Calculated properties

We ran PBEsol on trigonal SnSi7 (P3m1, trigonal) (remark: without LO-TO splitting) and found that its maximum zone-center phonon frequency (no LO-TO splitting) is 483 cm-1.
We ran isotropic Eliashberg theory in PBEsol on Ta7Ga (Im-3m) and found that its isotropic Eliashberg T_c is 5.4 K.
We ran r2SCAN+rVV10 on orthorhombic CsCr2NS2 (Pmm2, orthorhombic) and found that its maximum local moment m_max is 2.29 μB, its saturation magnetization is 0.00 T and its energy change from FM to the most stable non-FM ordering is -101 meV per magnetic atom.
When tetragonal TaMo (P4/nmm, tetragonal) ((4+4) SL) is calculated with MACE-MPA-0 (machine-learned potential), the V/N is 17.0 Å³ per atom.
We ran r2SCAN on Pt3Al (Pm-3m) and found that its calculated density is 17.28 g/cm^3, its formation energy ΔE_cp relative to the most competing phases is 17 meV/atom, its cohesive energy is 5.88 eV per atom and its DOS at the Fermi level is 0.69 per eV per atom. In the lab, Pt3Al (phase not stated) shows a density of 17.453 g/cm³ (X-ray).
We ran r2SCAN+rVV10 on a two-dimensional structure of hexagonal graphite (carbon) (3L) and found that its cleavage energy E_cl is 0.41 J/m^2.
When kotulskite (PdTe) (P63/mmc) is calculated with PBEsol, the calculated density is 9.235 g/cm^3, the nearest-neighbor distance averaged over all atoms is 2.782 Å, the unit-cell edge length a is 4.158 Å, the unit-cell parameter c is 5.621 Å and the average distance from the Pd site to its 6 nearest neighbors is 2.782 Å. As measured, it has a density of 9.18 g/cm³ (kotulskite, nickeline type) and a = 4.13, c = 5.66 Å (NiAs type).
We ran r2SCAN on hexagonal Gd2CuSb2 (P63/mmc, hexagonal) and found that its calculated density is 8.10 g/cm^3, its formation energy ΔE_cp relative to the most competing phases is 64 meV/atom, its cohesive energy is 4.42 eV per atom and its DOS at the Fermi level is 0.40 per eV per atom.
When tetragonal RbTlAl2Te4 (I422, tetragonal) is calculated with HSE06, the theoretical energy gap is 2.72 eV.
When tetragonal MgPbS2 (P4/mmm, tetragonal) is calculated with MACE-MPA-0 (machine-learned potential), the V/N is 23.3 Å³ per atom.
When a two-dimensional structure of monoclinic SnSSe (Cm, monoclinic) (1 monolayer) is calculated with PBE+D3(BJ), the cleavage energy E_cl is 0.34 J/m^2.
When tetragonal Ru2Al3 (I4/mmm, tetragonal) is calculated with PBEsol, the DOS within ~0.2 eV of E_F is 0.274 states/eV per atom, the directionally averaged bare plasma frequency is 4.329 eV, the ħω_p,ab is 4.851 eV, the Drude plasma energy ħω_p along the c axis is 3.026 eV, the bulk resistivity × MFP, directional mean is 16.69 10⁻¹⁶ Ω m² and the bulk resistivity × MFP, basal plane is 13.64 10⁻¹⁶ Ω m².
When Sr2FeTcO6 (C2/m) is calculated with r2SCAN, the calculated density is 5.83 g/cm^3, the formation energy ΔE_cp relative to the most competing phases is -24 meV/atom, the cohesive energy is 5.55 eV per atom and the DOS at the Fermi level is 0.29 per eV per atom.
We ran PBEsol on hexagonal RuMg (P-6m2, hexagonal) and found that its calculated density is 6.960 g/cm^3, its nearest-neighbor distance averaged over all atoms is 2.730 Å, its unit-cell edge length a is 2.802 Å, its unit-cell parameter c is 4.398 Å and its average distance from the Mg site to its 12 nearest neighbors is 2.766 Å.
When BaGa2H2 (P-3m1) is calculated with r2SCAN, with faces that PET-OMat relaxed and DFT didn't, the formation energy of a 5 nm nanoparticle (slabs relaxed with an MLIP only) is -0.483 eV per atom.
When orthorhombic TiCuSb (Cmcm, orthorhombic) is calculated with r2SCAN+rVV10, the calculated density is 7.71 g/cm^3, the cohesive energy is 4.17 eV per atom and the DOS at the Fermi level is 0.346 per eV per atom.
We ran r2SCAN on K2TlGdO4 (R-3m) and found that its calculated density is 6.46 g/cm^3, its formation energy ΔE_cp relative to the most competing phases is 2 meV/atom and its cohesive energy is 4.44 eV per atom.
We ran r2SCAN on tetragonal SrMg2As2 (I4/mmm, tetragonal) and found that its total magnetic moment per atom is 0.00 μB per atom.
We ran r2SCAN on orthorhombic TlHfF5 (Amm2, orthorhombic) and found that its total magnetic moment per atom is 0.00 μB per atom.
When monoclinic V3MoH4 (C2/m, monoclinic) is calculated with r2SCAN, the total magnetic moment per atom is 0.00 μB per atom.
We ran PBE on tetragonal boron oxide (I-42d, tetragonal) and found that its V/N is 22.3 Å³ per atom. Experimentally, B2O3 (P3121) has a volume of 9.05 Å³/atom (diffraction).
When rhombohedral KBBF (R-3c, rhombohedral) is calculated with HSE06, the theoretical energy gap is 8.13 eV. As measured, KBe2(BO3)F2 (R32) has an optical gap of 9.7 eV (7 K, lowest).
When rhombohedral thallium(III) fluoride (R-3c, rhombohedral) is calculated with r2SCAN+rVV10, the formation enthalpy is -2.00 eV per atom. In the lab, TlF3 (orthorhombic, Pnma) shows a formation enthalpy of -573 kJ/mol.
When trigonal Pt2Si3 (P-3m1, trigonal) is calculated with PET-OMAD-S (machine-learned potential), the formation enthalpy is -0.38 eV per atom.
When orthorhombic WCoB2 (Pnma, orthorhombic) is calculated with r2SCAN, the V/N is 9.0 Å³ per atom.
When hexagonal ZrIrB (P-62m, hexagonal) is calculated with r2SCAN, the shear modulus is 142.7 GPa and the Young modulus is 360 GPa.
We ran MACE-MPA-0+D3(BJ) (machine-learned potential) on Cd2HgS3 (Imm2) (-0.75% biaxial strain in the (001) plane) and found that its strain energy E_s is 0.258 meV/atom and its average in-plane stress (tensile positive) is -0.218 GPa.
We ran a learned potential, at 300 K with vibrations, on a structure that the potential relaxed and DFT didn't on orthorhombic GdNi2B6 (Immm, orthorhombic) and found that its finite-temperature volume V at 300 K (MLIP, vibrations included) is 9.13 Å³ per atom.
When Cs2LiMnO4 (Cmc21) is calculated with r2SCAN+U, the calculated density is 4.39 g/cm^3.
When monoclinic Ca2CrMoO6 (P21/c, monoclinic) is calculated with r2SCAN, the maximum local moment m_max is 2.23 μB, the saturation magnetization is 0.21 T, the abs((N_↑ − N_↓)/(N_↑ + N_↓)) at E_F is 100 % and the energy change from FM to the most stable non-FM ordering is 32.9 meV per magnetic atom.
When zinc-blende gallium antimonide is calculated with r2SCAN+D4, the V/N is 28.5 Å³ per atom.
We ran r2SCAN on Zn(HCO2)2 (P21/c) and found that its V/N is 10.0 Å³ per atom.